When NiAuIn2 (P-3m1) is calculated with r²SCAN, the average volume per atom is 19.7 Å^3/atom.
We ran r²SCAN on orthorhombic ZnSc2 (Cmcm) and found that its magnetization M is 0.00 μ_B/atom.
When cubic InRh2Sc (Fm-3m) is calculated with r²SCAN, the ħω_p is 3.17 eV, the root mean square (RMS) electron velocity on the Fermi surface is 6.19 ×10⁵ m/s and the ρλ is 32.4 ×10⁻¹⁶ Ω m².
When tetragonal PdIrAs (P4/nmm) is calculated with r²SCAN, the As 4p electron count per atom (filled states) is 3.3 and the centre of gravity of the occupied As 4p states with respect to the Fermi energy is -5.54 eV.
We ran r2SCAN+rVV10 on CsYbCoS3 (Cmcm) and found that its DOS(EF) (with SOC) is 0.54 per eV per atom.
We ran r2SCAN+rVV10 on Al (111) [Fm-3m] on Pr2O3 (0001) [P-3m1] (remark: this method failed a lab check: work of separation) and found that its work of separation per unit area is 1.06 J/m2.
We ran HSE on HfTiOS (P63mc) (remark: without LO-TO splitting) and found that its maximum zone-center phonon frequency (no LO-TO splitting) is 412 cm-1.
When GaAl2Sb3 (Cc) is calculated with r2SCAN+rVV10, the energy above hull (E_hull) is 3 meV atom⁻¹, the E_coh per atom is 3.38 eV/atom, the density ρ is 4.68 g/cm3 and the formation energy per atom including spin-orbit coupling is -0.223 eV/atom.
When trigonal CdMg2O3 (P-3m1) (temperature: 300, mass of: Cd, mass: 24.3) is calculated with Boltzmann equation in r2SCAN, with Cd's mass set to 24.3, the relative coherence contribution to the lattice thermal conductivity at 300 K (BTE, r2SCAN, one element's mass changed) is 3.01 %, the r2SCAN BTE 4ph share of heat-carrying phonon scattering at T = 300 K with mass substitution on one element is 10.6 %, the Λ50 at 300 K (phonon BTE, r2SCAN, mass of one element changed) is 15.0 nm, the r2SCAN phonon thermal conductivity in the a direction at 300 K from Boltzmann transport theory with one element's mass artificially altered is 19.23 W/(m·K), the r2SCAN lattice thermal conductivity κ_lat in the b direction at 300 K from the Boltzmann transport equation with one element's mass altered is 19.23 W/(m·K) and the c-axis lattice thermal conductivity at 300 K from the Boltzmann transport equation in r2SCAN with the atomic mass of one element altered is 18.78 W/(m·K).
When monoclinic Ca4S3Cl2 (C2/m) is calculated with r2SCAN+rVV10, the average QTAIM atomic volume of Ca is 13.3 Å^3, the average QTAIM atomic volume of S is 35.1 Å^3 and the average QTAIM atomic volume of Cl is 33.2 Å^3.
When tetragonal Ni6FeV (P4/mmm) is calculated with r²SCAN, the max. atomic-sphere spin moment ms is 3.29 μ_B.
We ran r²SCAN on hexagonal LuHPo (P-6m2) and found that its Lu 5d electron count per atom (filled states) is 2.2, its occupied Lu 5d band center relative to the valence band maximum is -3.02 eV, its Lu 4f electron count per atom (filled states) is 14, its occupied Lu 4f band center relative to the valence band maximum is -5.25 eV, its H 1s electron count per atom (filled states) is 1.2 and its occupied H 1s band center relative to the valence band maximum is -4.06 eV.
When Sr2AsCl (R-3m) (+1% biaxial strain in the (0001) plane) is calculated with vdW-DF2, the theoretical electronic band gap is 0.95 eV.
We ran rMS-RPBEl on a neutral Ir interstitial in BaIrPdIn2 (P4/nmm) (30-atom cell) and found that its DOS within ~0.4 eV of EF is 0.533 states/eV per atom.
We ran r2SCAN+rVV10 on Ti2AlN (0001) [P6_3/mmc] on SnO2 (100) [P4_2/mnm] and found that its closest atomic contact across the interface is 1.92 Å and its interface dipole potential step ΔV is -1.04 eV.
We ran r2SCAN with HSE06 band edges on the CoSi3/ZrO2 interface (remark: a learned potential made the glass; doubtful) and found that its Schottky barrier to the valence band is 3.978 eV.
When Ba2YK5S6 (C2/m) is calculated with r²SCAN, the bulk modulus is 18 GPa.
We ran r²SCAN on 2H-copper aluminum oxide (remark: without LO-TO splitting) and found that its maximum zone-center phonon frequency (no LO-TO splitting) is 862 cm-1. In the lab, CuAlO2 (delafossite, R-3m) shows a highest zone-centre phonon of 767 cm⁻¹ (powder, Raman spectroscopy).
When IrF3 (10-11) [R-3c] on a HfGeO4 (001) [I4_1/a] substrate is calculated with r2SCAN+rVV10 with HSE06 band edges, the valence-band edge of IrF3 above that of HfGeO4 is 1.81 eV and the conduction-band edge of IrF3 above that of HfGeO4 is -1.20 eV.
We ran HSE06 with spin–orbit coupling on hole transport in monoclinic MoP4 (molybdenum tetraphosphide) (C2/c) and found that its maximum PF/τ at 300 K is 4.8 ×10¹⁰ W/(m K² s), its maximum PF/τ at 600 K is 11 ×10¹⁰ W/(m K² s) and its maximum PF/τ at 900 K is 21 ×10¹⁰ W/(m K² s).
We ran r2SCAN with HSE06 band edges on a Cl dopant on an O site in tetragonal YVO4 (yttrium orthovanadate) (I4_1/amd) (remark: further charges may be stable) and found that its emission FWHM at 300 K for hole capture in charge state 0 is 0.67 eV.
We ran r²SCAN on AgPd(BF4)2 (C2/m) and found that its effective electron mass in the b direction is 24 m_0.
We ran r²SCAN on orthorhombic Al2GaIr2NiZr3 (Amm2) and found that its wavelength of the dip in R(λ) is 580 nm and its reflectivity at the bottom of the spectral dip is 52 %.
When CB electrons in monoclinic ZnHg2Se3 (Cc) is calculated with HSE06 with spin–orbit coupling, the thermopower at 600 K for a doping level of 1e+18 cm⁻³ is -220 uV/K and the thermopower at 600 K for a doping level of 1e+19 cm⁻³ is -86 uV/K.
We ran r2SCAN+rVV10 on orthorhombic Ra4TeI5 (Immm) and found that its DOS at EF is 0.34 per eV per atom.
We ran r²SCAN on ScRh3Si7 (R-3c) and found that its unscreened free-electron (Drude) plasma energy is 1.74 eV, its smallest principal value of unscreened ħω_p is 1.19 eV, its energy of the lowest-lying plasmon is 20.55 eV, its total solar absorptance of an opaque surface is 50 %, its T_vis of a 10 nm film is 20 % and its hyperbolic bandwidth is 0.00 eV.
We ran r²SCAN on cubic InAuPtPd (F-43m) and found that its In 5s electron count per atom (filled states) is 1.2, its centre of gravity of the occupied In 5s states with respect to the Fermi energy is -6.53 eV, its In 5p electron count per atom (filled states) is 2.1 and its centre of gravity of the occupied In 5p states with respect to the Fermi energy is -4.10 eV.
When an interstitial Al atom in diamond cubic silicon (under the most favorable growth conditions for the defect) is calculated with r2SCAN with HSE06 band edges (remark: further charges may be stable), the energy of formation for net charge +3 with the electron chemical potential at the VBM is 2.87 eV, the energy of formation for net charge +2 with the electron chemical potential at the VBM is 2.24 eV, the energy of formation for net charge +1 with the electron chemical potential at the VBM is 2.22 eV and the energy of formation for net charge 0 with the electron chemical potential at the VBM is 3.34 eV.
We ran r²SCAN on monoclinic Cd3O2S (Cc) (300 K) and found that its lattice thermal conductivity along the a axis is 4.0 W/(m·K), its lattice thermal conductivity κl in the b direction is 3.5 W/(m·K) and its lattice part of the thermal conductivity along c is 4.1 W/(m·K).
When W3CrB3 (Cmcm) is calculated with r²SCAN, the second-order elastic constant C44 is 195 GPa, the second-order elastic constant C55 is 273 GPa and the second-order elastic constant C66 is 266 GPa.
When triclinic ordered Ga0.5Al1.5O3 (P-1) is calculated with r²SCAN, the orientation-averaged linear expansion coefficient α(300 K) is 4.6 ppm/°C, the mean αL (300–1000 K) is 6.4 ppm/°C, the full-QHA average linear expansion coefficient α at 300 K is 4.7 ppm/°C, the average Gruneisen parameter at 300 K is 0.95, the thermal pressure coefficient at 300 K is 2.7 MPa/K and the zero-point volume expansion is 0.83 % of volume.
When monoclinic La2GeCN4F2 (C2/m) is calculated with r²SCAN, the density ρ is 5.127 g/cm3, the nearest-neighbor distance averaged over all atoms is 1.877 Å, the cell parameter a is 10.25 Å, the lattice parameter b is 3.746 Å, the c-axis lattice parameter is 7.726 Å and the β (conventional cell) is 94.37 deg.